Within r²SCAN+rVV10, monoclinic P4Ru3Y [P21/m, no. 11] is found to have an average volume per atom of 15.2 Å3/atom. Within DFT (LDA), Co2ZrSi2 [I4/mmm] is found to have an average volume per atom of 12.9 Å3/atom. Within DFT (r2SCAN), Ca2ZrTiN4 [P2/m] is found to have an average volume per atom of 12.4 Å3/atom. When LaZn4 (Cmcm) is measured, the volume is 20.01 Å³/atom (296 K, diffraction). orthorhombic LaZn4 [Cmcm, no. 63] was studied in MACE-MPA-0 (machine-learned potential), where its average volume per atom equals 20.0 Å3/atom.